Task: give the experimental result for BaSr2In2O6 (I4/mmm, Z = 2, diffraction structure refinement).
Answer: cell volume 354.1 Å³